Laboratory data

[measured] RuBr3 (P63/mcm, 8 atoms per cell, 293 K, diffraction): unit-cell volume = 213.6 Å³, or 26.69 Å³ per atom
[measured] Eu2SnS4 (Pnma, 28 atoms per cell, diffraction): unit-cell volume = 739.4 Å³, or 26.41 Å³ per atom
[measured] C4H2SSe (P-1, 32 atoms per cell, 293 K, diffraction): unit-cell volume = 488 Å³, or 15.25 Å³ per atom
[measured] AuIn2 (Fm-3m, Z = 4, 4.2 K): unit-cell volume = 273 Å³, or 22.75 Å³ per atom
[measured] ZnNi (P4/mmm, Z = 1, diffraction): unit-cell volume = 24.38 Å³, or 12.19 Å³ per atom
[measured] DyCoSn (Pnma, Z = 4, diffraction): unit-cell volume = 243.1 Å³, or 20.26 Å³ per atom
[measured] CoH4CPO4 (P21/c, 44 atoms per cell, 293 K, diffraction): unit-cell volume = 409.5 Å³, or 9.31 Å³ per atom
[measured] FeTi (bcc, Pm-3m, 2 atoms per cell, 298 K): unit-cell volume = 26.41 Å³, or 13.21 Å³ per atom
[measured] HgSe (F-43m, Z = 4, 298 K): unit-cell volume = 225 Å³, or 28.12 Å³ per atom
[measured] NiS (hexagonal, P63/mmc, 4 atoms per cell): unit-cell volume = 54.83 Å³, or 13.71 Å³ per atom
[measured] CoV2O4 (cubic spinel, Fd-3m, 56 atoms per cell, 298 K): unit-cell volume = 595 Å³, or 10.63 Å³ per atom
[measured] La3Ga5SnO14 (P321, Z = 1, diffraction): unit-cell volume = 303.4 Å³, or 13.19 Å³ per atom
[measured] Mo6Se8 (rhombohedral Chevrel phase, R-3, hexagonal axes, 42 atoms per cell): unit-cell volume = 885.9 Å³, or 21.09 Å³ per atom
[measured] InPS4 (I-4, Z = 2, structure determination): unit-cell volume = 282.9 Å³, or 23.57 Å³ per atom
[measured] Li2Pd3B (P4332, Z = 4): unit-cell volume = 308 Å³, or 12.83 Å³ per atom
[measured] Ho2O3 (Ia-3, 80 atoms per cell, diffraction): unit-cell volume = 1184 Å³, or 14.80 Å³ per atom
[measured] RhTe2 (CdI2 type, P-3m1, 3 atoms per cell, high-temperature form): unit-cell volume = 71.99 Å³, or 24.00 Å³ per atom
[measured] PbF2 (Fm-3m, Z = 4): unit-cell volume = 209.6 Å³, or 17.47 Å³ per atom
[measured] SrSnO3 (Pnma, Z = 4, diffraction): unit-cell volume = 262.6 Å³, or 13.13 Å³ per atom
[measured] Ni3Sn (Mg3Cd type (D0_19), low-temperature form, P63/mmc, 8 atoms per cell, Ni-rich limit of homogeneity range): unit-cell volume = 102.9 Å³, or 12.87 Å³ per atom
[measured] Cs5V5FeCl6O13 (P4/nmm, Z = 2, 293 K, diffraction): unit-cell volume = 1262 Å³, or 21.03 Å³ per atom
[measured] Cs2AgAlF6 (cubic elpasolite, Fm-3m, Z = 4, high-pressure form): unit-cell volume = 665.1 Å³, or 16.63 Å³ per atom
[measured] NaLiB2H10N2 (P-1, 32 atoms per cell, 296 K, diffraction): unit-cell volume = 290 Å³, or 9.06 Å³ per atom
[measured] BaAl2Si2O8 (P21/c, Z = 4, diffraction): unit-cell volume = 746 Å³, or 14.35 Å³ per atom